amorphous AlSiBOxNy (Al:Si:B = 78:16:6, O:N = 65:35)
functional: r2SCAN with HSE06's shift
remark: a learned potential made the glass
calculated Tauc bandgap Eg: 4.910 eV
n at 633 nm: 1.802

CuV3O8 in C2/m, (010) plane strained biaxially by +1%
functional: TASK
calculated bandgap: 0.00 eV

Cs2NiBrCl5 in I4mm, +2.4% biaxial strain in the (001) plane, other dimensions held
functional: sX-LDA
electron effective mass: 1.18 m_0

rocksalt GaP
functional: r2SCAN+SOC
cell volume per atom: 16.8 A^3/atom
experimental value: GaP (F-43m): volume 20.24 Å³/atom (diffraction)

Sr3Al2As4 in Pnnm
functional: r2SCAN+rVV10
E(VB) − E(VB−1): 0.00 eV

perovskite GdScO3
functional: r2SCAN
energy above the ground-state hull: 0.0 meV atom⁻¹
cohesive energy Ec: 7.11 eV per atom
ρ: 6.64 g/cm³
experimental value: density 6.638 g/cm³ (perovskite, from unit-cell volume)

Ag5Au6Zn in C2/m
functional: r2SCAN
Im ε_inter at ħω = 0.5 eV: 54
Im ε_inter at ħω = 0.75 eV: 16
Im ε_inter at ħω = 1 eV: 7.1
Im ε_inter at ħω = 1.25 eV: 4.0
Im ε_inter at ħω = 1.5 eV: 2.5
Im ε_inter at ħω = 2 eV: 1.4

Ca6Pt5Au in Immm
functional: r2SCAN
Pt 5d electron count per atom (filled states): 9.5
occupied Pt 5d band center relative to the Fermi level: -2.63 eV
Au 5d electron count per atom (filled states): 9.8
occupied Au 5d band center relative to the Fermi level: -4.77 eV

Ti5CuSb3 in P63/mcm, (10-10) surface, ending in Sb over Ti
functional: r2SCAN
work function: 4.33 eV

Ti4C3N in R-3m
functional: r2SCAN
real part of the dielectric constant at a wavelength of 633 nm: 10
imaginary part of the dielectric constant at a wavelength of 633 nm: 9.8

PbSiGe4 in Cc
functional: PBEsol
aggregate compressional wave velocity VP: 4.305 km s⁻¹
transverse sound velocity vt of the polycrystalline aggregate: 2.503 km s⁻¹
Debye temperature from elastic constants: 283.7 K

Co5Ir4 in I4/mmm
functional: r2SCAN
intensity reflection coefficient at 450 nm: 66 %
intensity reflection coefficient at 550 nm: 69 %
intensity reflection coefficient at 633 nm: 72 %
intensity reflection coefficient at 650 nm: 72 %

Hf3VSe8 in R-3m
functional: r2SCAN+rVV10
DOS at the Fermi level (SOC included): 0.27 per eV per atom

BaGa4Ge3 in P4/mmm
functional: r2SCAN
unscreened Drude ħω_p: 6.01 eV
minimum unscreened plasma energy over polarizations: 2.48 eV
lowest-energy plasmon: 12.95 eV
negative of the ratio of the real to the imaginary part of the permittivity at 633 nm: 0.39
solar absorptance of an opaque sample: 34 %

Sr3Si2As4 in C2/c
functional: r2SCAN + spin-orbit coupling
remark: The undoped crystal's own electrons and holes change the coefficient by 10 μV/K or more up to 10¹⁸ per cm³ at 900 K, and the second set's often at heavier doping and lower temperature too. Those values hang on the gap, and on giving electrons and holes the same relaxation time. r2SCAN usually makes a gap too narrow. HSE06 gives these bands a gap of 1.47 eV
intrinsic Seebeck coefficient at 600 K with DOS scattering: -749 μV K⁻¹
intrinsic Seebeck coefficient at 900 K with DOS scattering: -575 μV K⁻¹

RbNa2MoF6 in Pnnm
functional: r2SCAN+U
electron effective mass for density of states calculations: 0.39 m_0
300 K effective density of conduction-band states NC: 6.1e+18 cm^-3
ΔE to next CB (same spin): 1.11 eV
separation between the spin-up and spin-down conduction band minima: 0.09 eV
effective mass of holes: 20 m_0
hole density-of-states effective mass: 12 m_0

BaCd(SeO4)2 in R-3
functional: r2SCAN
cell volume per atom: 14.7 A^3/atom

Ni4PtCu in Cmmm
functional: r2SCAN
DOS at the Fermi level (SOC included): 1.30 per eV per atom
cohesive energy Ec including the spin-orbit interaction: 4.58 eV per atom

Rb2FeSe2O6 in R-3m
functional: Hartree-Fock
maximum site-projected spin moment: 3.789 Bohr magnetons

double perovskite Ca3WO6, O monovacancy (V_O), 4e site, x = 0.17, y = 0.18, z = 0.45, in the growth limit that most favours the defect
functional: r2SCAN with HSE06 band edges
remark: further charges may be stable
formation energy E_f of the defect with charge +2 for a Fermi level at the top of the valence band: -5.19 eV
formation energy E_f of the defect with charge +1 for a Fermi level at the top of the valence band: -1.41 eV
formation energy E_f of the defect with charge 0 for a Fermi level at the top of the valence band: 2.65 eV

TiSn2Se6 in C2/m
functional: r2SCAN+rVV10
electric field gradient (EFG) Vzz at titanium nuclei: -1.20 ×10²¹ V/m²
quadrupole asymmetry parameter for titanium: 0.45
abs(CQ) for Ti: 7.15 MHz
frequency of the uppermost Ti NQR line: 1.50 MHz
electric field gradient (EFG) Vzz at tin nuclei: 3.70 ×10²¹ V/m²
quadrupole asymmetry parameter for tin: 0.19

Sr2MgOsO6 in I4/m
functional: r2SCAN
remark: without LO-TO splitting
ω_max(Γ): 818 cm⁻¹

Mn2NbV3O12 in P1
functional: r2SCAN+U
dE_g/dP: -61.5 meV/GPa
calculated band-gap deformation potential dE_g/d ln V: 5.19 eV
d ln μ/d ln V of the magnetic moment μ: -0.09
inverse volume compressibility: 84.3 GPa

GdAl3 in R-3m
functional: PBEsol
plasma frequency per spin channel: 2.5 eV
DOS at EF per spin channel: 0.16 per eV per atom
λep in each spin channel: 0.23
transport electron-phonon coupling constant for each spin channel: 0.23

Mg2ZnO3 in Cmc21, Li on Mg's site, in the growth that favours it most
functional: r2SCAN with HSE06 band edges
remark: further charges may be stable
formation energy E_f of the defect with charge +1 for a Fermi level at the top of the valence band: 1.92 eV
formation energy E_f of the defect with charge 0 for a Fermi level at the top of the valence band: 1.31 eV
formation energy E_f of the defect with charge -1 for a Fermi level at the top of the valence band: 2.83 eV

Cd2SnSSe2 in P3m1
functional: HSE03
calculated lowest direct bandgap: 1.701 eV
hole conductivity effective mass (directional harmonic mean): 0.591 m_0

FeNb4S8(10-11) in P6_3/mmc, half a plane of S termination above half a plane of Fe, half a plane of S, 2 S and 4 Nb
functional: r2SCAN
work function: 5.09 eV

L12 FePt3
functional: r2SCAN
largest site-resolved magnetic moment: 3.62 Bohr magnetons
Js: 0.00 T
unsigned degree of spin polarisation at EF: 0.00 %
FM stabilisation energy against the most favourable competing order: -33 meV per magnetic atom
experimental value: ordered moment 3.3 μB (Cu3Au type, for Fe, atomically ordered, neutron diffraction); Fe0.25Pt0.75 (alloy, Fm-3m): saturation moment per atom 0.94 μB (4.2 K, magnetization)

ScNiAl3 in P2_1/m
functional: r2SCAN
cell volume per atom: 16.1 A^3/atom

Rb3ScCl6 in R-3
functional: rSCAN
calculated bandgap: 4.74 eV

ZrMo2O8 in P-3m1
functional: HSE06
calculated bandgap: 4.62 eV

CrNi3Pd in P-1
functional: r2SCAN
Js: 0.32 T
degree of spin polarisation at the Fermi energy: -40 %